Computed values

| formula | space group | case | theory | remark | E_f [eV per atom] | experimental value |
|---|---|---|---|---|---|---|
| CsTlSnCl6 | P312 | - | r²SCAN+rVV10 | - | -1.5 | - |
| C1 Si2 Sn1 | Fmm2, orthorhombic | - | r2SCAN | - | 0.4 | - |
| Ce2 Cs3 Pu1 Se6 | C2/m, monoclinic | - | r²SCAN+rVV10 | - | -2.0 | - |
| Hf2 O5 Zn1 | Cmc2₁, orthorhombic | - | r2SCAN | - | -3.2 | - |
| C1 Hf3 Mg1 | Pm3̄m, cubic | - | HSE06 | doubtful: it includes the strain energy of another functional's geometry | -0.4 | - |
| C1 Cl4 | Fdd2, orthorhombic | - | LDA | doubtful: it includes the strain energy of another functional's geometry | -0.3 | - |
| Al3 Ga2 Ni1 Sc3 | P6̄2m, hexagonal | - | SCAN | - | -0.8 | - |
| Cl1 Hg2 O1 | C2/c, monoclinic | - | r²SCAN+rVV10 | - | -0.5 | - |
| Mo2 Nb1 Ti8 | C2/m, monoclinic | - | r2SCAN | - | 0.0 | - |
| Ca2 N2 Ni3 | Cmce, orthorhombic | - | r2SCAN | - | -0.6 | - |
| Ge2 Zr3 | P4/mbm, tetragonal | - | r2SCAN | - | -0.9 | - |
| Ge1 Ta1 V1 | P6̄2m, hexagonal | - | HSE06 | doubtful: it includes the strain energy of another functional's geometry | -0.6 | - |
| (InₓDy₁₋ₓ)₂O₃ (x = 0.25) | Ia3̄, cubic | randomly mixed alloy | r2SCAN | - | -3.4 | - |
| CsCl-type ScSb | - | - | LAK | - | -0.5 | ScSb (Fm-3m): formation enthalpy = -224 kJ/mol (298 K, direct synthesis calorimetry) |
| Tl2PbBi | P4/mmm | - | r2SCAN | - | 0.0 | - |
| Heusler Ni₂VSn | - | - | PET-OMat (a learned potential that was trained on PBE), at its own relaxed structure and not DFT's | in space group I4/mmm | -0.1 | - |